L12 LaTl3 by r2SCAN meta-GGA => volume 29 Å³/atom
cubic LaF (Fm-3m) by DFT (PBE) => volume 19 Å³/atom
K3CuC4 (P42/mcm) by HSE06 hybrid DFT => computed least direct gap 3.76 eV
orthorhombic Cu2CdSiSe4 (Pmn21) by r2SCAN meta-GGA => mean electron effective mass 0.13 m_e
Ti2GeSi3 (C2) by r2SCAN meta-GGA => phonon-limited resistivity at 300 K 12 μΩ cm
tetragonal Hg2Nb2O6Se (I-42d) by r2SCAN meta-GGA => density 7.80 g/cm³, energy above competing phases 58 meV/atom, cohesive energy 4.97 eV/atom
monoclinic RbGd2F7 (C2/m) by DFT (PBE) => density 5.66 g/cm³, energy above competing phases 47 meV/atom, cohesive energy 5.40 eV/atom
rhombohedral CuVCl3 (R-3c) by r2SCAN+U => net magnetic moment 0.0 μB/atom
rhombohedral WS2, 2D sheet, number of layers: 1 by PET-MAD-S 1.6+D3(BJ) (machine-learned potential) => cleavage energy 0.5 J/m2
Ru2Al3, (001) thin film, around 7 Å in thickness by DFT (PBE) (remark: doubtful) => density of states within about 0.2 eV of the Fermi level 0.209 states/eV per atom
cubic Li (Fm-3m) by r2SCAN meta-GGA => density 0.55 g/cm³, energy above competing phases -1 meV/atom, cohesive energy 1.58 eV/atom, states at Fermi level 0.47 per eV per atom; vs expt.: density 0.5445 g/cm³ (ccp, 78 K); Li (Im-3m): cohesive energy 161.5 kJ/mol (standard enthalpy of atomisation)
4H-SiC, doped with 10^20.5 cm⁻³ Al and 10^19.8 cm⁻³ Ge, grown at 2200 °C with anion share 1 by HSE06 defect energies in mass action (remark: in holes, at the solubility limit) => log10 of the doping limit per cm³ 19.38
triclinic Cr2SeS2 (P-1) by r2SCAN meta-GGA => net magnetic moment 0.0 μB/atom
CsCl-type LaZn by r2SCAN meta-GGA => volume 26 Å³/atom; vs expt.: volume 26.37 Å³/atom (diffraction)
trigonal Mg3Sb2 (P-3m1), biaxially strained by +3% in the (0001) plane, cell otherwise fixed by r2SCAN meta-GGA => computed smallest direct gap 1.305 eV
orthorhombic CaAu2 (Imma) by r2SCAN+rVV10, from the Fermi surface => mean plasma frequency 5.29 eV
trigonal ScGaAlN3 (P3m1) by r2SCAN+rVV10 => formation energy -1.3 eV/atom
Ti2NiP2 (Pmn21), compare: mixture by BEEF-vdW against the same mixture => energy in BEEF-vdW above the mixture of its competing phases 52 meV per atom
CuAu-ordered InGaP2 (P-4m2) by HSE03 => computed band gap 1.7 eV; vs expt.: InGaP2 (alloy, F-43m): band gap 1.9 eV (295 K)
hcp Cd (P63/mmc), -0.8% [0001] uniaxial strain by r2SCAN meta-GGA => phonon-limited resistivity at 300 K 12 μΩ cm; vs expt.: unstrained Cd (P63/mmc): resistivity 6.83 μΩ cm (273 K)
B-doped SiGe (40% Ge, [B] = 10^20 cm⁻³) grown at 475 °C by VASP (PBEsol with hybrid band edges) => log10 of the holes per cm³ 20.00, supersaturation 0.689 eV
ω-Ti, -1% [1-100] uniaxial strain by DFT (PBE) => density of states within about 0.2 eV of the Fermi level 0.933 states/eV per atom, mean Fermi velocity 2.322 10⁵ m/s
trigonal Tc2RuC (P-3m1) by r2SCAN with the coupling to phonons => Sommerfeld coefficient γ in r2SCAN 7.18 mJ/(mol K²)
HfCo3B (Pm-3m), no spin by r2SCAN meta-GGA => bulk modulus 237 GPa